Calculated properties

At the r2SCAN shifted to the HSE06 gap level, UMgLi$_2$S$_4$ (P2/m) shows a n (λ = 589 nm, E at 44° to c) of 2.30, a principal refractive index at 589 nm (25° from a) of 2.43 and a refractive index n$_b$ at 589 nm of 2.74.
At the DFT (r2SCAN) level, CrFeGeSe$_4$ (P4$_1$22) shows a Fe 3d orbital occupancy per atom of 6.4, an occupied Fe 3d band center relative to the Fermi level of -3.31 eV, a Cr 3d orbital occupancy per atom of 4.7, an occupied Cr 3d band center relative to the Fermi level of -2.87 eV, a Ge 4s orbital occupancy per atom of 1.6 and an occupied Ge 4s band center relative to the Fermi level of -8.08 eV.
According to PET-OMAD-S (machine-learned potential), Al$_5$InAs$_4$P$_2$ (P3m1) has a ΔE$_f$ of -0.4 eV/atom.
At the GFN1-xTB (tight binding) level, In2PAs (P3m1) (+2.4% biaxial strain in the (0001) plane) shows a strain energy per atom of 9.915 meV atom⁻¹ and a mean in-plane normal stress in the tension-positive convention of 2.398 GPa.
According to DFT (r2SCAN), Ca2Cu4ZnGe3 (P-4m2) has a mean atoms-in-molecules (AIM) charge on Ca of 1.41 e, a mean atoms-in-molecules (AIM) charge on Cu of -0.32 e, a mean atoms-in-molecules (AIM) charge on Zn of 0.05 e and a mean atoms-in-molecules (AIM) charge on Ge of -0.53 e.
According to DFT (PBEsol), iron diantimonide (I4/mcm) has a near-Fermi-level density of states (DOS, window half-width ≈ 0.2 eV) of 0.924 states/eV per atom, a spin polarization P close to the Fermi level of -41.41 % and a maximum spin magnetic moment on a single atom of 2.066 μ_B.
According to DFT (PBEsol), Yb3Pd4 (R-3) (remark: doubtful) has a near-Fermi-level density of states (DOS, window half-width ≈ 0.4 eV) of 6.852 states/eV per atom.
According to DFT (r2SCAN), aluminum arsenate (I$\bar{4}$) has an average volume per atom of 16 Å³/atom. Experimentally, AlAsO4 (P3121) has a volume of 13.61 Å³/atom (173 K, diffraction).
According to DFT (r2SCAN), Zr2Ag (Cmcm) has a (ρλ)_max (worst transport axis) of 16.3 ×10⁻¹⁶ Ω m².
According to r2SCAN+rVV10, TaAgCaS$_4$ (Cmcm) has an electron band mass of 1.60 mₑ.
At the DFT (r2SCAN) level, Fe$_3$H (I4/mmm) shows a K$_0$ of 175 GPa.
According to DFT (r2SCAN), ThB4O8 (C2/c) has a Δa/a (%) per 1% ΔV/V of 0.24, a percent change in lattice parameter b per 1% change in volume of 0.35 and a relative change in cell parameter c (%) for a relative volume change of 1% of 0.41.
At the DFT (r2SCAN) level, AlAg$_6$Mg$_2$ (P4$_2$/mnm) shows a Fermi-level density of states of 0.22 per eV per atom.
At the DFT (r2SCAN) level, Sr2ZnGe2OS6 (P-421m) shows a Pugh ratio (K/G) of 1.94, a longitudinal speed of sound of 4.84 km/s, a v$_t$ of 2.67 km/s, a Debye sound velocity v$_D$ of 2.98 km/s, a Debye temperature (Θ$_D$) of 312 K and a lower limit of lattice thermal conductivity of 0.70 W/mK.
At the r2SCAN+rVV10 level, C30H24N6 (P-1) shows an energy above the convex hull of 307 meV atom⁻¹, a cohesive energy E$_c$ of 5.14 eV/atom and a ρ$_{calc}$ of 1.26 g/cm3.
According to r2SCAN + SOC, n-type carriers in SnAu$_2$BaS$_4$ (I222) (remark: The undoped crystal's own electrons and holes change the coefficient by 10 μV/K or more up to 10¹⁸ per cm³ at 900 K, and the second set's often at heavier doping and lower temperature too. Those values hang on the gap, and on giving electrons and holes the same relaxation time. r2SCAN usually makes a gap too narrow. HSE06 gives these bands a gap of 1.46 eV) has an absolute Seebeck coefficient S(T = 600 K) at doping level N = 1e+18 cm⁻³ of -474 μV/K, an absolute Seebeck coefficient S(T = 600 K) at doping level N = 1e+19 cm⁻³ of -279 μV/K, an absolute Seebeck coefficient S(T = 600 K) at doping level N = 1e+20 cm⁻³ of -115 μV/K and an absolute Seebeck coefficient S(T = 600 K) at doping level N = 1e+21 cm⁻³ of -62 μV/K.